compound, space group, system, functional, remark, result, observed
silver manganese fluoride Ag₃MnF₆, "P2₁/c, monoclinic", -, r2SCAN+U, -, shortest Mn–F bond length 1.86 Å; shortest Ag–F bond length 2.33 Å, -
barium tantalum oxide Ba₂TaO₄, "I4/mmm, tetragonal", "neutral V_Ba, 35-atom simulation cell", PBEsol, -, average outward movement of the atoms coordinating the defect site 0.108 Å; maximum displacement of a host atom from its unrelaxed position 0.188 Å, -
intermetallic MoPt₂, "Immm, orthorhombic", "uniaxial ε_[010] = -3%, ε⊥ = 0", PET-OMAD-S (machine-learned potential), -, lowest optical-branch frequency at the BZ center (negative for an imaginary mode) 118.6 cm⁻¹, -
Zn2RuGa3, R-3m, -, HSE06, -, calculated band gap Eg 0.00 eV, -
hexagonal La2O3, P-3m1, +3.6% shear strain between [0001] and [11-20], GW (G0W0 from r2SCAN), -, calculated band gap Eg 5.62 eV, "unstrained La2O3 (hexagonal, P-3m1): band gap 5.8 eV"
holmium gallium sulfide Ho₃GaS₆, "Cmc2₁, orthorhombic", -, HSE06, 4f levels left out, calculated band gap Eg 3.06 eV, "band gap 3.03 eV (powder, optical absorption edge)"
silver copper oxide Ag₂Cu₂O₃, "I4₁/amd, tetragonal", -, r2SCAN and PBEsol+U, -, position of the strongest infrared absorption band 481 cm⁻¹; integrated IR intensity (strongest peak) 593 km/mol; sum of IR intensities 2172 km/mol; frequency of the highest polar LO mode 652 cm⁻¹, -
Cs4SrNp3O12, Im-3m, -, r²SCAN, -, n-type DOS effective mass 6.7 mₑ; conduction-band effective DOS at 300 K 4.4e+20 cm⁻³; E(next same-spin CB) − E(lowest CB) 0.00 eV; hole density-of-states effective mass 44 mₑ; effective density of states in the valence band at 300 K 7.2e+21 cm⁻³; splitting between the top valence band and the next same-spin band 0.00 eV, -
protactinium dicarbide, "I4/mmm, tetragonal", -, r²SCAN, elastically unstable, elastic stiffness constant C11 264 GPa; elastic stiffness constant C12 168 GPa; elastic stiffness constant C13 62.6 GPa; elastic stiffness constant C33 655 GPa; elastic stiffness constant C44 -39.8 GPa; elastic stiffness constant C66 109 GPa, -
Au2ZnGa2, P-3m1, -, r²SCAN, -, CIELAB lightness L* 85; CIE a* -2; b* (CIELAB color) -3; chroma in the CIE L*a*b* colour space 3, -
Ca2LaZn3, Cmmm, -, r²SCAN, -, interband part of Im ε(ω) at a photon energy of 0.5 eV 79; interband part of Im ε(ω) at a photon energy of 0.75 eV 46; interband part of Im ε(ω) at a photon energy of 1 eV 30; interband part of Im ε(ω) at a photon energy of 1.25 eV 21; interband part of Im ε(ω) at a photon energy of 1.5 eV 17; interband part of Im ε(ω) at a photon energy of 2 eV 15, -
potassium lutetium silver telluride KLuAgTe₃, "P2₁/m, monoclinic", -, r2SCAN+rVV10, -, ρλ along the worst axis 957 ×10⁻¹⁶ Ω m², -
ilmenite-type MgSnO3, R-3, at 300 K, r²SCAN, -, cubic anharmonic force as a percentage of the harmonic force at classical thermal displacements 14; percent of heat-carrying phonon scattering due to four-phonon processes 3; percentage of lattice thermal conductivity from wave-like tunnelling 2, -
Cd₅Te₄Se, "P3m1, trigonal", -, r2SCAN+rVV10, -, crystal density 5.74 g/cc; energy relative to competing phases 14 meV per atom; energy of cohesion 2.48 eV/atom, -
BiGaAl2S6, C2/c, -, r2SCAN+rVV10, -, one-dimensional rms displacement of Bi atoms at 298 K 0.146 Å; one-dimensional rms displacement of Ga atoms at 298 K 0.128 Å; one-dimensional rms displacement of Al atoms at 298 K 0.135 Å; one-dimensional rms displacement of S atoms at 298 K 0.141 Å, -
calcium manganese nitride Ca₃MnN₄, "Pmn2₁, orthorhombic", -, r²SCAN, -, Vzz(Mn) -5.84 ×10²¹ V/m²; ηQ(Mn) 0.11; Mn quadrupolar coupling constant CQ (absolute value) 46.6 MHz; Mn NQR frequency ν_NQR (highest line) 13.9 MHz, -
niobium platinum sulfide Nb₂PtS₆, "C2/m, monoclinic", -, r2SCAN+rVV10, -, shear modulus μ 28.5 GPa; Young's modulus E 71.6 GPa; transverse contraction ratio 0.25; crystal density 5.44 g/cc; bulk modulus 35.5 GPa; universal anisotropy index A^U 4.1, -
hexagonal mercuric oxide, -, uniaxially strained by +1.6% along [0001], HSE06+D3, -, lowest optical-branch frequency at the BZ center (negative for an imaginary mode) 33.17 cm⁻¹, -
titanium indium carbide Ti₂InC, "P6₃/mmc, hexagonal", -, LDA (VWN), -, density of states within about 0.2 eV of the Fermi energy 0.320 states/eV per atom, -
Cd₄STe₃, "Cm, monoclinic", -, Stillinger-Weber (force field), -, average volume per atom 31.5 A^3/atom, -
KAgSe2, C2/c, -, r2SCAN+rVV10, -, electron effective mass 0.56 mₑ, -
lithium barium cerium sulfide Li₂Ba₂CeS₅, "C2/m, monoclinic", -, r²SCAN, -, E_above_hull 0.0 meV per atom; energy of cohesion 4.69 eV/atom; crystal density 3.96 g/cc, -
intermetallic Ba₈PdAgAu₂, "P2/m, monoclinic", -, r²SCAN, "metallic, and in good metals electrons carry most of the heat", "Pugh ratio (K/G) 2.29; vl 2.31 km/s; vt 1.21 km/s; average acoustic velocity 1.35 km/s; Debye temperature TD 110 K; κph,min 0.20 W/m·K", -
Fd-3m ZnGa₂O₄ (100) with a Fm-3m Ag (100) overlayer, -, -, r2SCAN+rVV10 with HSE06 band edges, this method failed a lab check: a barrier's change between two metals on one substrate, n-type SBH 0.305 eV; p-type SBH 4.11 eV, -